Computed values

| formula | symmetry | case | theory | remark | result | experiment |
|---|---|---|---|---|---|---|
| trigonal BaSr<sub>2</sub>Cu<sub>6</sub>Al<sub>3</sub> | P-3m1 | - | r²SCAN | - | photon-energy span of the hyperbolic band 0.00 eV; CIE 1976 a,b chroma 13; L* value 83; CIE a* -4; colour coordinate b* 12; plasma energy (minimum over polarisation directions) 2.08 eV | - |
| Cs2LiPS4 | C2/c | - | the Bethe-Salpeter equation (on r2SCAN's bands) | - | Bethe-Salpeter binding energy E<sub>b</sub> of the first singlet exciton 1.266 eV; splitting between the lowest singlet and the lowest bright exciton 1030 meV; splitting between the lowest singlet and the first non-dark singlet 911 meV; total oscillator strength of the first bright excitonic transition 0.09 per nm³; oscillator strength f of the lowest-energy bright exciton, maximized over light polarization 0.3 per nm³; ΔE<sub>ST</sub> 348.3 meV | - |
| Rb2Pb4O7 | P-1 | - | r²SCAN | - | hole effective mass in the heaviest direction 6.75 mₑ; splitting between the top two valence bands at the VBM 0.37 eV; minimum energy separation to the next conduction band for states near the CBM 1.07 eV; minimum VB1–VB2 splitting over states near the VBM 0.06 eV; energy of the lowest opposite-spin conduction state above the conduction band minimum 0.00 eV; splitting between the spin-up and spin-down valence band maxima 0.00 eV | - |
| tetragonal GaAl<sub>3</sub>N<sub>4</sub> | P-4m2 | +2% axial strain in the [001] direction | GGA-PBEsol | - | lowest Γ-point phonon frequency excluding acoustic modes (imaginary reported as negative) 179.4 cm-1 | - |
| orthorhombic BaTaNbO<sub>6</sub> | Pmc2<sub>1</sub> | - | GGA-PBEsol | - | fully quasi-harmonic average linear thermal expansivity at 300 K using the PBEsol functional 7.9 10⁻⁶/K; PBEsol percentage of the other modes' thermal expansion cancelled at 300 K by phonons that stiffen on expansion 0.0 % | - |
| orthorhombic MgAuGa | Pnma | - | r²SCAN | - | flat-surface solar absorptance 29 %; plasmonic quality factor −ε<sub>1</sub>/ε<sub>2</sub> at 350 nm 0.74; reflectivity at 350 nm 64 %; light transmittance τ<sub>v</sub> of a layer of thickness 10 nm under daylight illumination 24 %; 350 nm reflectivity contrast between light polarizations 6 points; middle principal plasma frequency normalised by the highest 0.95 | - |
| zeta′-Au<sub>5</sub>Sn | - | +2.4% axial strain in the [0001] direction | GGA-PBEsol | - | ρλ along the c-axis 22.36 10⁻¹⁶ Ω m²; applied uniaxial stress (σ > 0 for tension) 2.835 GPa | - |
| wurtzite ZnO | - | 8 GPa | PET-OMAD-S (machine-learned potential) | without LO-TO splitting | top zone-centre optical mode 565 cm-1 | ZnO (P63mc): highest zone-centre phonon = 552 cm⁻¹ (the silent B1 mode, at 10 K, by inelastic neutron scattering, on a single crystal) |
| tetragonal SrFeAsF | P4/nmm | - | r²SCAN | - | cell volume per atom 18.4 A^3/atom | - |
| rock-salt LaS | - | - | GGA-PBEsol | - | elastic-constant Debye temperature T<sub>D</sub> 314.6 K | Debye temperature = 276 K (calorimetric, low-temperature specific heat) |
| orthorhombic Sc<sub>6</sub>Mn<sub>6</sub>OsGa<sub>16</sub> | Immm | - | GGA-PBE | - | cell length a 8.695 angstrom; b-axis lattice constant 8.723 angstrom; lattice parameter c 12.63 angstrom | - |
| niccolite (NiAs) | - | biaxially strained by -2% in the (0001) plane | PET-OMat-S (machine-learned potential) | - | strain-induced change in total energy 8.381 meV/atom; direction-averaged in-plane stress σ<sub>ip</sub> (positive for tension) -4.813 GPa | - |
| trigonal CdTc<sub>2</sub>O<sub>7</sub>S | P3m1 | - | r2SCAN with independent particles and HSE06's gap, where absorption reaches 1 per μm | by direct transitions alone, 0.06 eV above the indirect gap | absorption onset (α = 1 μm⁻¹) 3.35 eV | - |
| Ba₃LuSb₂O₉ | Immm, orthorhombic | gap: G0W0, wavelength: 311, thickness: 500 | an independent-particle absorption spectrum (r2SCAN, shifted to G0W0's gap) | - | calculated absorption onset relative to the band gap 0.14 eV; refractive index at a wavelength of 311 nm 2.37; birefringence value (Δn) at λ = 311 nm 0.468 | - |
| YGaN2 | P3m1 | -3% biaxial strain in the (0001) plane, other dimensions held | GLLB-SC | - | average electron effective mass 0.21 mₑ | - |
| vacancy-ordered double perovskite Cs<sub>2</sub>PtI<sub>6</sub> | - | - | GGA-PBE | - | calculated density 4.98 g cm⁻³; cohesive energy 2.48 eV per atom | - |